Calculated properties

Calculations on non-crystalline B28.2Mg8.6Si4.1O59.1 with r2SCAN+rVV10 (remark: a learned potential made the glass) yield a longitudinal speed of sound of 5.41 km/s and a transverse speed of sound of 2.94 km/s.
When BaMn2Sb2 (I4/mmm) is measured, the Debye temperature is 202 K (tetragonal ThCr2Si2-type, calorimetric, heat capacity). Calculations on BaMn2Sb2 (space group I4/mmm, #139) with optB88-vdW yield a longitudinal speed of sound of 3.35 km/s, a transverse speed of sound of 1.81 km/s and a Debye temperature of 200 K.